First-principles data

With DFT-r2SCAN, we obtain for KBeB3N4 [P-6m2] a volume of 14 Å³/atom.

Calculations on HgBr [I4/mmm] with DFT-HSE06 yield a calculated band gap of 2.9 eV.

With DFT-r2SCAN, we obtain for Ba$_2$Pd$_4$Sb$_2$S [P-3m1] a hyperbolic window width ΔE of 0.19 eV, a chroma C* of 16, a color coordinate L* of 69, an a* (CIE 1976 L*a*b*) of 7, a CIE b* of 15 and a minimum principal-axis plasma energy ħω_p,min of 0.41 eV.

Calculations on LiAgTe [F-43m] with DFT-r2SCAN yield a D$_{calc}$ of 5.60 g/cm^3, a decomposition energy (negative if stable) of 11 meV/atom and an E$_{coh}$ of 2.88 eV atom⁻¹.

Calculations on MgCdNF [P3m1] (at 6 gigapascals) with DFT-HSE06 yield a calculated smallest direct gap of 0.251 eV.

Calculations on a Ga dopant on a Si site (site 1 of 10) in GeSi$_5$ [Pm] (with 2.5% gallium) with DFT-PBEsol yield a unit cell dimension a of 6.707 Å, a cell length b of 3.878 Å, a c lattice constant of 9.513 Å, an average distance from the dopant site to its 4 nearest neighbors of 2.406 Å and an atomic volume change ΔΩ/Ω$_0$ of 0.340 %.

Measurements on Tl2Te (C2/c) find a formation enthalpy of -19.2 kcal/mol (298 K). With HSE06+D3, we obtain for Tl2Te [P63/mmc] a formation enthalpy of -0.2 eV atom⁻¹.

Calculations on CsCl-type RhIn with DFT-PBE yield a density of states within about 0.2 eV of the Fermi energy of 0.589 states/eV per atom and a mean carrier speed at the Fermi energy of 3.738 10⁵ m/s.

With DFT-r2SCAN, we obtain for Mo$_2$Fe$_3$As [P6$_3$/mmc] a volume of 13 Å³/atom.

With DFT-PBE, we obtain for CsPtTl [F-43m] a D$_{calc}$ of 7.95 g/cm^3, a decomposition energy (negative if stable) of 116 meV/atom, an E$_{coh}$ of 2.73 eV atom⁻¹ and a density of states at the Fermi level of 0.56 per eV per atom.

Calculations on BaMg$_5$Sb$_4$ [Pmmn] with DFT-r2SCAN yield a formation enthalpy of -0.7 eV atom⁻¹.

With DFT-r2SCAN, we obtain for Pd$_5$CdSe [P4/mmm] a solar absorptance α$_s$ (flat surface) of 36 %, a plasmonic figure of merit −ε′/ε″ at 633 nm of 0.39, an optical reflectivity at a wavelength of 633 nm of 62 %, a visible light transmittance of a film 10 nm thick of 24 %, a ΔR between polarizations at 633 nm of 0 points and an imaginary part of the interband dielectric function averaged over 800–2500 nm of 49.2.

Experimentally, Nb (Im-3m) at ambient pressure has a volume of 18.56 Å³/atom (diffraction). Calculations on bcc Nb (at 3 gigapascals) with PET-OMat-S (machine-learned potential) yield a volume of 18 Å³/atom.

Calculations on ZnSnTeO$_6$ [P312] with a calculation of effective masses (r2SCAN on HSE06's structure, without spin-orbit coupling) yield an effective hole mass m$_h$* along the direction of smallest mass of 1.54 mₑ, a maximum eigenvalue of the hole effective-mass tensor of 15.1 mₑ, a separation ΔE between the top valence band and the next lower band at the hole band edge of 0.37 eV, a minimum interband spacing to the next-higher band over near-edge electron states of 4.28 eV and a minimum splitting between the top two valence bands near the VBM of 0.12 eV.

With r2SCAN+U, we obtain for KFeCrO4 [Cc] a calculated minimum direct band gap of 1.25 eV.

When SnO2 (rutile, P42/mnm) is measured, the formation enthalpy is -138.8 kcal/mol. Calculations on columbite-type SnO$_2$ with DFT-PBEsol yield a formation enthalpy of -1.6 eV atom⁻¹.

With DFT (LDA), we obtain for YScGa$_2$N$_4$ [P4mm] (at the lattice parameters of YScIn$_2$N$_4$) (remark: doubtful: the gap is so narrow that the bands may be inverted) a directional harmonic mean hole mass ⟨1/m$_h$*⟩⁻¹ of 0.227 mₑ.

With WC, we obtain for half-Heusler ScAuSn (at 0.5 gigapascals) a calculated smallest direct gap of 1.398 eV.

With a fit to the RPA's screening (on r2SCAN's bands), we obtain for CsLiCl$_2$ [P4/nmm] a screening parameter of 1.26 Å⁻¹.

With r2SCAN+rVV10, we obtain for Sr$_2$Bi [I4/mmm] a magnetization M of 0.0 μB/atom.

Calculations on a neutral vacant Se site (site 2 of 2) in Pt$_3$Se$_2$Te$_4$ [Cm] (27-site supercell) with DFT-PBE yield a density of states within about 0.4 eV of the Fermi energy of 0.374 states/eV per atom.

Calculations on In2Al2Si3O10 [Fdd2] with DFT-r2SCAN yield a formation enthalpy of -2.7 eV atom⁻¹.

Calculations on F2 Lu1 Se2 Y1 [R-3m, rhombohedral] (ε_biax = -1.6% in the (0001) plane) with r2SCAN+D3(BJ) yield a directional harmonic mean hole mass ⟨1/m$_h$*⟩⁻¹ of 0.418 mₑ.

With r2SCAN+rVV10, we obtain for Rb$_2$LiVCl$_6$ [P-3m1] a formation enthalpy of -2.1 eV atom⁻¹.